Simulation summary

Rh₆WV₃ [P2₁/m] | r2SCAN meta-GGA | theoretical Eg (with SOC) 0.00 eV
TiNiAu [I4mm] | r2SCAN meta-GGA | theoretical Eg (with SOC) 0.00 eV
SnCoEr [Pnma] | r2SCAN meta-GGA (remark: 4f levels left out) | theoretical Eg (with SOC) 0.00 eV
CuIn0.5Sc0.5O2 [R-3m], random alloy | HSE06 hybrid DFT | theoretical Eg (with SOC) 2.64 eV | theoretical minimum direct band gap over the sampled k-points 4.09 eV | theoretical bowing constant of the band gap 0.97 eV
Bi₄LaLiO₁₂ [P2₁/m] | HSE06 hybrid DFT | theoretical Eg (with SOC) 2.68 eV
Ni₂La₂SbP [P6̄m2] | HSE06 hybrid DFT | theoretical Eg (with SOC) 0.00 eV
Ti₄Ca₄GeSi₃O₂₀ [P1] | HSE06 hybrid DFT | theoretical Eg (with SOC) 4.60 eV
CuAl0.5Ga0.5Te2 [I-42d], random alloy | HSE06 hybrid DFT | theoretical Eg (with SOC) 1.55 eV | theoretical bowing constant of the band gap 0.46 eV [observed: CuAl0.5Ga0.5Te2 (alloy, I-42d): band gap = 1.65 eV (film, optical absorption)]
AgGaS₁.₅Te₀.₅ [I4̄2d], randomly mixed alloy | HSE06 hybrid DFT | theoretical Eg (with SOC) 1.43 eV
Bi₅Ba₃ [Fdd2] | HSE06 hybrid DFT | theoretical Eg (with SOC) 0.00 eV
InIr₂Sr₂ [Immm] | r2SCAN meta-GGA | theoretical Eg (with SOC) 0.00 eV
PaCe₂O₆ [Immm] | r2SCAN meta-GGA | theoretical Eg (with SOC) 0.00 eV
CeAuAsO [P4/nmm] | r2SCAN meta-GGA | theoretical Eg (with SOC) 0.00 eV
Sn₃InMg₂ [P4/mmm] | r2SCAN meta-GGA | theoretical Eg (with SOC) 0.00 eV
B₀.₂₂₂Al₃.₇₇₈C₃ [R3̄m], randomly mixed alloy | HSE06 hybrid DFT | theoretical Eg (with SOC) 2.22 eV | theoretical minimum direct band gap over the sampled k-points 2.96 eV | theoretical bowing constant of the band gap -1.69 eV
Pt₄Rh₃Ru [C2/m] | r2SCAN meta-GGA | theoretical Eg (with SOC) 0.00 eV
InHf₂ [I4/mmm] | r2SCAN meta-GGA | theoretical Eg (with SOC) 0.00 eV
CoCuTe₄ [C2/m] | HSE06 hybrid DFT | theoretical Eg (with SOC) 0.00 eV
Y₅AsTe₄ [I4/mmm] | HSE06 hybrid DFT | theoretical Eg (with SOC) 0.00 eV
TaAuZn2 [P4mm] | r2SCAN meta-GGA | theoretical Eg (with SOC) 0.00 eV
Au₂Mg₃Ca [Pmc2₁] | r2SCAN meta-GGA | theoretical Eg (with SOC) 0.00 eV
ZnSnAsP [I4̄2d], randomly mixed alloy | HSE06 hybrid DFT | theoretical Eg (with SOC) 1.16 eV | theoretical bowing constant of the band gap 0.11 eV
Zn₉Au₄Ti₁₁ [Cmmm] | r2SCAN meta-GGA | theoretical Eg (with SOC) 0.00 eV
Cu0.625Ag0.375GaSe2 [I-42d], random alloy | HSE06 hybrid DFT | theoretical Eg (with SOC) 1.27 eV | theoretical bowing constant of the band gap 0.28 eV